Computed values

B2 Fe5 in C2/c, No. 15 was studied in DFT-r2SCAN, where its bulk modulus equals 199 GPa.
Sc4HfN4 in R-3m was studied in DFT-r2SCAN, where its bulk modulus equals 165 GPa.
Cd1 Mg1 Te2 in P-4m2, No. 115 was studied in DFT-r2SCAN, where its bulk modulus equals 39 GPa.
Within r2SCAN+rVV10, O3 Sr1 Zn2 in Immm, No. 71 is found to have a bulk modulus of 138 GPa.
Cu3 Ni2 Y1 in P6/mmm, No. 191 was studied in DFT-r2SCAN, where its bulk modulus equals 141 GPa.
Within DFT-r2SCAN, Ag4 In2 La1 Mg1 in R-3m, No. 166 is found to have a bulk modulus of 70 GPa.
Cd2 S3 Se3 Zn4 in P1, No. 1 was studied in Stillinger-Weber (force field), where its bulk modulus equals 74 GPa.
MgPd3Al3 in R-3m was studied in DFT-r2SCAN, where its bulk modulus equals 127 GPa.
Within r2SCAN+rVV10, Ge1 S6 Sn2 in P-31m, No. 162 is found to have a bulk modulus of 37 GPa.
Within DFT-r2SCAN, marcasite-type ruthenium diphosphide is found to have a bulk modulus of 200 GPa.
Within DFT-r2SCAN, 1T-titanium diselenide in P-3m1, No. 164 is found to have a bulk modulus of 27 GPa.
1T-vanadium diselenide in P-3m1, No. 164 was studied in HSE06+D3, Reuss's bound, as under hydrostatic pressure, where its bulk modulus equals 46 GPa. Experimentally, it has a bulk modulus of 46.5 GPa (1T trigonal, 300 K, high-pressure powder x-ray diffraction).
Ag1 Hf1 Pt1 in P4/nmm, No. 129 was studied in DFT-r2SCAN, where its bulk modulus equals 153 GPa.
Sc3CSbN in P-3m1 was studied in DFT-r2SCAN, where its bulk modulus equals 116 GPa.
Within r2SCAN+U, Ba1 Dy1 Fe4 O7 in P21, No. 4 is found to have a bulk modulus of 118 GPa.
Within r2SCAN+U, Mo3 O8 Sc1 Zn1 in Cc, No. 9 is found to have a bulk modulus of 148 GPa.
W2PdPt5 in C222 was studied in MACE-MPA-0 (machine-learned potential), where its bulk modulus equals 292 GPa.
MnAuSe4 in P2/m was studied in DFT-r2SCAN, where its bulk modulus equals 36 GPa.
Within r2SCAN+rVV10, Mn1 Pd1 Te2 in R3m, No. 160 is found to have a bulk modulus of 34 GPa.
Within DFT-r2SCAN, CaZrAs2 in R-3m is found to have a bulk modulus of 77 GPa.
Within DFT-r2SCAN, hexagonal ScRuSi is found to have a bulk modulus of 170 GPa.
Al3 Rh2 Ti1 in Pm, No. 6 was studied in DFT-PBEsol, where its bulk modulus equals 152 GPa.
Within DFT-r2SCAN, Li2Ni5Si in P4/mmm is found to have a bulk modulus of 99 GPa.
Ir1 O4 Ru1 in Cmmm, No. 65 (m/n superlattice, m = 1, n = 1) was studied in DFT-PBEsol, where its bulk modulus equals 293 GPa.
Within DFT-r2SCAN, Nb2FeSi3 in P63/mmc is found to have a bulk modulus of 230 GPa.
Co1 Nb3 O24 P6 in P1, No. 1 was studied in r2SCAN+U, where its bulk modulus equals 66 GPa.
delafossite cuprous aluminate in R-3m, No. 166 was studied in DFT-r2SCAN, where its bulk modulus equals 188 GPa. Experiment gives it a bulk modulus of 200 GPa (high-pressure X-ray diffraction).
Within DFT-r2SCAN, Al1 Au4 Cu5 in P-1, No. 2 is found to have a bulk modulus of 154 GPa.
TaWNiAl in F-43m was studied in PET-OMat-S (machine-learned potential), where its bulk modulus equals 185 GPa.
Within r2SCAN+rVV10, ε-molybdenum(VI) oxide is found to have a bulk modulus of 61 GPa.
zirconium germanate in I41/a, No. 88 was studied in SCAN, where its bulk modulus equals 229 GPa. Experiment gives it a bulk modulus of 238 GPa.
H2 N2 O4 Si3 in I-42m, No. 121 was studied in DFT-r2SCAN, where its bulk modulus equals 25 GPa.